With PBEsol, we obtain for Cs2K2BeAs2 [R-3m] (remark: doubtful) a ⟨ε_∞⟩ of 5.024, an average lattice thermal conductivity at room temperature of 0.586 W/m·K, a basal-plane (⊥ c) lattice thermal conductivity at room temperature of 0.647 W/m·K, a c-axis lattice thermal conductivity at room temperature of 0.464 W/m·K, a directionally averaged lattice thermal conductivity at room temperature without isotope scattering of 0.586 W/m·K and a n_∞ (orientational average) of 2.241.
Calculations on BeAg2I4 [No. 121] with PBEsol yield a ⟨ε_∞⟩ of 4.805, a n_∞ (orientational average) of 2.192 and a birefringence Δn (n_e − n_o) of 0.005.
With r2SCAN, we obtain for BaCaMo2O8 [No. 82] a ⟨ε_∞⟩ of 3.543, a n_∞ (orientational average) of 1.882 and a birefringence Δn (n_e − n_o) of -0.006.
With r2SCAN, we obtain for Cd5PbSe6 [C2/m] (remark: doubtful) a ⟨ε_∞⟩ of 11.69 and a n_∞ (orientational average) of 3.418.
Calculations on BaSrS2O6 [No. 148] with r²SCAN+D4 yield a ⟨ε_∞⟩ of 2.789, a n_∞ (orientational average) of 1.670 and a birefringence Δn (n_e − n_o) of -0.076.
Calculations on BeCdSeTe [Pmm2] (+1.5% uniaxial strain along [001]) with PBEsol (remark: doubtful) yield a ⟨ε_∞⟩ of 7.993 and a n_∞ (orientational average) of 2.827.
With r2SCAN, we obtain for BaSrCa2I8 [No. 71] a ⟨ε_∞⟩ of 3.273 and a n_∞ (orientational average) of 1.809.
With PBEsol, we obtain for TlSbBr6 [No. 12] (remark: doubtful) a ⟨ε_∞⟩ of 5.193 and a n_∞ (orientational average) of 2.279.
With r2SCAN, we obtain for Na2HgSnS4 [No. 82] a ⟨ε_∞⟩ of 4.590 and a n_∞ (orientational average) of 2.143.
With LDA, we obtain for rutile GeO2 [P42/mnm] (+1.8% shear strain between [001] and [100]) (remark: doubtful: the cell may not be fully relaxed) a ⟨ε_∞⟩ of 4.319. In the lab, unstrained GeO2 (P42/mnm) shows an electronic permittivity of 4.1 (in the basal plane).
Calculations on CsRbLi2Hg2Se4 [No. 35] with r²SCAN+D3(BJ)-ATM yield a ⟨ε_∞⟩ of 4.481 and a n_∞ (orientational average) of 2.117.
Calculations on Zr2Ta3Nb3O12 [P1] with r²SCAN+D3(BJ)-ATM yield a ⟨ε_∞⟩ of 6.292 and a n_∞ (orientational average) of 2.508.
With r²SCAN+D4, we obtain for CsCuI2 [No. 129] (remark: doubtful) a ⟨ε_∞⟩ of 4.181 and a n_∞ (orientational average) of 2.045.
With r²SCAN+D3(BJ)-ATM, we obtain for NaRbBi2Se4 [No. 5] a ⟨ε_∞⟩ of 6.698 and a n_∞ (orientational average) of 2.588.
With PBEsol, we obtain for CaTa2O6 [No. 123] a ⟨ε_∞⟩ of 5.230, a n_∞ (orientational average) of 2.287 and a birefringence Δn (n_e − n_o) of -0.003.
With r²SCAN+D3(BJ), we obtain for Mg4SiGeO8 [No. 156] a ⟨ε_∞⟩ of 2.844, a n_∞ (orientational average) of 1.686 and a birefringence Δn (n_e − n_o) of 0.044.
With LDA, we obtain for RbAuF6 [No. 148] a ⟨ε_∞⟩ of 2.573, a n_∞ (orientational average) of 1.604 and a birefringence Δn (n_e − n_o) of 0.027.
Calculations on Li2MgBr2Cl2 [No. 65] with r²SCAN+D3(BJ)-ATM yield a ⟨ε_∞⟩ of 3.010 and a n_∞ (orientational average) of 1.735.
Calculations on Mg2BeHgZn2TeS5 [No. 1] with r2SCAN yield a ⟨ε_∞⟩ of 5.631 and a n_∞ (orientational average) of 2.373.
Calculations on LaTe2 [No. 12] with PBEsol (remark: doubtful) yield a ⟨ε_∞⟩ of 14.60 and a n_∞ (orientational average) of 3.820.
With PBEsol, we obtain for K2MgZnAu2Se4 [No. 21] a ⟨ε_∞⟩ of 6.008 and a n_∞ (orientational average) of 2.451.
With PBEsol, we obtain for NaLiCa2AsP [No. 6] ((2,2) superlattice) a ⟨ε_∞⟩ of 6.411 and a n_∞ (orientational average) of 2.532.
Calculations on CdSnO3 [P21/m] with AK13 yield a ⟨ε_∞⟩ of 3.588 and a n_∞ (orientational average) of 1.894.
Calculations on BaSr2Ca2O5 [No. 12] with PBEsol yield a ⟨ε_∞⟩ of 4.004 and a n_∞ (orientational average) of 2.001.
With r2SCAN, we obtain for Ca5As7P [No. 8] (remark: doubtful) a ⟨ε_∞⟩ of 9.927 and a n_∞ (orientational average) of 3.151.
With PBEsol, we obtain for Sr2AlNbO6 [P4/mmm] (remark: doubtful) a ⟨ε_∞⟩ of 4.963 and a n_∞ (orientational average) of 2.228.
With r²SCAN+D3(BJ)-ATM, we obtain for YCuSe2 [C2/m] a ⟨ε_∞⟩ of 8.200 and a n_∞ (orientational average) of 2.864.
With PBEsol, we obtain for LiCa2PSe [P4/mmm] (remark: doubtful) a ⟨ε_∞⟩ of 7.137 and a n_∞ (orientational average) of 2.672.
Calculations on Ca2HFCl2 [No. 115] with AM05 yield a ⟨ε_∞⟩ of 3.461, a n_∞ (orientational average) of 1.861 and a birefringence Δn (n_e − n_o) of 0.002.
Calculations on KNaCa2I2Br4 [No. 38] with r²SCAN+D4 yield a ⟨ε_∞⟩ of 3.089 and a n_∞ (orientational average) of 1.757.
With AM05, we obtain for Ag2BrCl [Cmmm] (remark: doubtful) a ⟨ε_∞⟩ of 4.138 and a n_∞ (orientational average) of 2.034.
Calculations on Zn5SeTe4 [Imm2] with PBEsol (remark: doubtful) yield a ⟨ε_∞⟩ of 8.861, an average lattice thermal conductivity at room temperature of 10.77 W/m·K, a directionally averaged lattice thermal conductivity at room temperature without isotope scattering of 11.07 W/m·K and a n_∞ (orientational average) of 2.977.